Calculated properties

CuNi3O4 [Cmmm, no. 65]; r2SCAN+U; maximum local spin magnetic moment μ_spin within a sphere 1.66 Bohr magnetons
MgFeSb [P4/nmm]; r2SCAN; maximum local spin magnetic moment μ_spin within a sphere 2.96 Bohr magnetons
MoCrC [P21/c]; r2SCAN; maximum local spin magnetic moment μ_spin within a sphere 1.87 Bohr magnetons; energy difference E_non-AM − EAM between the most stable non-altermagnetic and altermagnetic orders -8.4 meV per magnetic atom
CoGa2TiO6 [R3, no. 146]; r2SCAN+U; maximum local spin magnetic moment μ_spin within a sphere 2.57 Bohr magnetons
Ag2FeSnSe4 [Pmn21, no. 31]; r2SCAN+rVV10; maximum local spin magnetic moment μ_spin within a sphere 3.31 Bohr magnetons; energy difference E_non-AM − EAM between the most stable non-altermagnetic and altermagnetic orders -8.4 meV per magnetic atom
BiNiO3 [P21/m]; r2SCAN+U; maximum local spin magnetic moment μ_spin within a sphere 1.65 Bohr magnetons; average spin splitting in the highest 1 eV of occupied states 0.034 eV; splitting between spin-up and spin-down bands averaged over the bottom 1 eV of empty states 0.027 eV; energy difference E_non-AM − EAM between the most stable non-altermagnetic and altermagnetic orders 10 meV per magnetic atom; vs measured: BiNiO3 (P-1): ordered moment 1.76 μB (for Ni, 5 K, neutron powder diffraction)
Ag2SiF8 [C2/m, no. 12]; r2SCAN; maximum local spin magnetic moment μ_spin within a sphere 0.53 Bohr magnetons
MnIr5 [Amm2, no. 38]; r2SCAN; maximum local spin magnetic moment μ_spin within a sphere 3.45 Bohr magnetons